According to DFT (PBEsol), In2B4As3Sb3 [P3m1] has a V/N of 20.2 Å³ per atom.

At the r2SCAN meta-GGA level, LuPtP [P-6m2] shows a reflectivity (450 nm) of 39 %, a reflectivity (550 nm) of 44 %, a reflectivity (633 nm) of 46 % and a reflectivity (650 nm) of 45 %.

At the r2SCAN with HSE06 band edges level, the Mg_i defect in KMgP3O9 [P-6c2] (remark: further charges may be stable) shows a number of unpaired electrons in the +2 charge state of 0.00 and a number of unpaired electrons in the +1 charge state of 1.

According to r2SCAN meta-GGA, Ca2BeN2 [I4/mmm] (partner: Ag(111), face: (0 0 1)) has a work of adhesion at the interface with Ag(111) calculated with the r2SCAN functional of 0.55 J/m^2, a r2SCAN wetting ratio with Ag(111) of 0.30 and an interface energy γ_int with the (111) face of silver from r²SCAN of 1.31 J/m^2.

At the mBEEF level, InBi [P4/nmm] (+2.4% biaxial strain in the (110) plane) (remark: doubtful) shows a ΔE vs. the undeformed cell of 4.519 meV/atom.

At the r2SCAN+rVV10 level, BaIn2Te4 [P4/nbm] shows an occupied Te 5s band centre relative to the VBM of -10.20 eV, an electron occupation of the 5p subshell per tellurium atom of 4.6 and an occupied Te 5p band centre relative to the VBM of -1.57 eV.

At the r2SCAN meta-GGA level, Cu2ZrSeS2 [C2/m] shows an energy above the convex hull of 6 meV/atom, a cohesive energy Ec of 4.63 eV per atom and a calculated density of 5.18 g/cm^3.

At the r2SCAN+D3(BJ) level, ordered Hf0.75Zr0.25O2 [P1] shows a conduction-band effective mass of 1.48 m₀.

At the r2SCAN+D4 level, C6H4N2O [P21/c] (at 2 GPa) shows a V/N of 9.2 Å³ per atom. Experimentally, C6H4N2O (P21/c) at ambient pressure has a volume of 10.66 Å³/atom (295 K, diffraction).

According to BEEF-vdW, Co2FeSi [Pm-3m] has a D(E) averaged from about 0.4 eV below to about 0.4 eV above EF of 0.764 states/eV per atom, a spin polarisation of the electronic states near the Fermi level of -50.37 %, a highest spin moment of any atom of 2.848 Bohr magnetons and an energy per atom referenced to the Fm-3m atomic arrangement of 52.17 meV/atom. Experimentally, Co2FeSi (L2_1 full Heusler, Fm-3m) has an ordered moment of 2.6 μB (for Fe, 300 K, XMCD at L2).

At the r2SCAN+rVV10 shifted to the HSE06 gap level, NpSnCl5 [P21/m] shows a zero-frequency electronic refractive index of 2.00, an ε∞ of 4.00, an index of refraction n for 589 nm light of 2.06, a long-wavelength Δn of 0.089, a 589 nm birefringence of 0.108 and a constringence of 20.

At the r2SCAN meta-GGA level, ZrFeSi [Pnma] shows a V/N of 15.4 Å³ per atom.